ScInO3 in P63/mmc by DFT (PBEsol) → static dielectric constant 16.2
CsAlTe₂ (cesium aluminum telluride) in C2/c by DFT (PBEsol) → lowest ω_opt(Γ) (< 0 if imaginary) 23.41 cm⁻¹, average ε_∞ 5.096, long-wavelength index of refraction (isotropic average) 2.257
ScGeTaO₆ in P4₂nm by r2SCAN meta-GGA → ⟨q_Bader⟩(Sc) 2.15 e, ⟨q_Bader⟩(Ge) 2.58 e, ⟨q_Bader⟩(Ta) 3.05 e, ⟨q_Bader⟩(O) -1.30 e
Mg3Rh2IrIn3 in P-62m by r2SCAN meta-GGA → ε_2 at 3 eV excluding the intraband (Drude) term 12, ε_2 at 5 eV excluding the intraband (Drude) term 8.3
chalcopyrite CdSiSb₂ by HSE12 → effective mass of electrons 0.06 m0
Zn₂GeSiN₄ in P2₁, positive charge carriers (holes) by HSE06+SOC → maximum S²σ/τ at room temperature 29 ×10¹⁰ W/(m K² s), maximum S²σ/τ at 600 K 51 ×10¹⁰ W/(m K² s), maximum S²σ/τ at 900 K 57 ×10¹⁰ W/(m K² s)
Mg3(SO4)2(OH)2 in P43212 by r2SCAN meta-GGA → volume 10.6 Å3/atom; vs measured: volume = 10.53 Å³/atom (293 K, diffraction)
3R-YCuO₂, Cl incorporated on the O sublattice (Cl_O) by r2SCAN with HSE06 band edges (remark: further charges may be stable) → ZPL energy for hole capture by the 0 charge state 2.67 eV, Franck-Condon shift d_FC for capture of a hole by a center of charge 0 0.77 eV, average phonon energy ⟨ħω⟩ for hole trapping at a defect of charge 0 47 meV, classical hole capture barrier from the configuration coordinate diagram (initial charge 0) 1.18 eV, emission peak energy for radiative hole capture in charge state 0 1.90 eV, free-to-bound emission linewidth at room temperature (hole capture in charge state 0) 0.53 eV
intermetallic MgAu₂In in P2/m by r2SCAN meta-GGA → absorption cross section per unit volume of a small sphere in water from 400 to 700 nm 8.1 μm²/μm³, absorption cross section per unit volume of a small sphere in water from 700 to 1350 nm 2.1 μm²/μm³
RhSF in P3m1, F on S's site by r2SCAN+rVV10 with HSE06 band edges → emission linewidth at room temperature for electron capture by the +1 charge state 0.29 eV
intermetallic LaPd₂Al₂ in I4/mmm by r2SCAN meta-GGA → occupation n_3p per Al atom 2.1, aluminum 3p band centre (filled states only, Fermi level at zero) -3.10 eV
In₂HfBr₆ (indium hafnium bromide) in C2/m by r2SCAN meta-GGA → average ε_∞ 4.403, long-wavelength index of refraction (isotropic average) 2.098
Sr₂BiTaO₆ (strontium bismuth tantalum oxide) in C2/m by HSE06 hybrid DFT → calculated energy band gap 3.42 eV
K₃Lu(PO₄)₂ in P2₁/m by r2SCAN meta-GGA → shear modulus G 38.0 GPa, modulus of elasticity 94.5 GPa, ν 0.24, crystallographic density D_x 4.19 g/cc, bulk modulus (K) 58.1 GPa, universal anisotropy factor A_U 0.51
intermetallic ZrPt₈ in I4/mmm, (411) surface by r2SCAN meta-GGA → surface energy σ 1.96 J/m2
SrCdGeCl6 in P42nm by r2SCAN+rVV10 → shortest Cd–Cl bond length 2.63 Å, shortest Ge–Cl bond length 2.64 Å, shortest Sr–Cl bond length 2.85 Å